First-principles data

Q: What does r2SCAN+rVV10 give for BaHo2Te4 (Pnma)?
A: The density is 6.63 g/cm³ and the energy above competing phases is -42 meV/atom.

Q: What does DFT-r2SCAN give for Ga2Ni4Ca3 (C2/m, No. 12)?
A: The width of hyperbolic range is 0.00 eV and the mean interband ε2 from 800 to 2500 nm is 29.

Q: What does HSE06 with spin–orbit coupling give for positive charge carriers (holes) in tetragonal lanthanum vanadate (I41/amd, No. 141)?
A: The Seebeck coefficient at 600 K (doping 1e+18 per cm³) is 824 μV/K, the Seebeck coefficient at 600 K (doping 1e+19 per cm³) is 626 μV/K, the Seebeck coefficient at 600 K (doping 1e+20 per cm³) is 428 μV/K and the Seebeck coefficient at 600 K (doping 1e+21 per cm³) is 233 μV/K.

Q: What does DFT-r2SCAN give for Pt3Rh3Mo2 (Pm, No. 6)?
A: The states at Fermi level with spin-orbit coupling is 1.12 per eV per atom.

Q: What does DFT-r2SCAN give for NiCo2Zr (P4/mmm, No. 123)?
A: The net magnetic moment is 0.45 μB per atom.

Task: estimate the DFT-r2SCAN result for AgCu5Sc6 (Cmmm, No. 65).
Answer: resistivity times mean free path along worst axis 11.1 ×10⁻¹⁶ Ω m²

Task: estimate the DFT-PBEsol result for SnCsI2Br perovskite (P4/mmm, No. 123).
Answer: shear modulus (Hill average) 8.88 GPa, Young's modulus (Hill average) 23.13 GPa, highest zone-centre vibration of the computed cell 74.25 cm⁻¹, Poisson's ratio (Hill average) 0.302, longitudinal speed of sound in a polycrystal 2.652 km/s and transverse speed of sound in a polycrystal 1.413 km/s

Q: What does PBE0 give for rock-salt CrN (Fm-3m)?
A: The isotropic shear modulus is 211 GPa, the isotropic Young's modulus is 506 GPa, the isotropic Poisson's ratio is 0.196, the elastic constant C11 is 638 GPa, the elastic constant C12 is 97.1 GPa and the elastic constant C13 is 97.1 GPa.
As measured, it has a Young's modulus of 400 GPa (298 K). As measured, CrN (Fm-3m) has a Poisson's ratio of 0.22 (film) and a C11 of 540 GPa (film, X-ray diffraction strain analysis of a polycrystalline coating).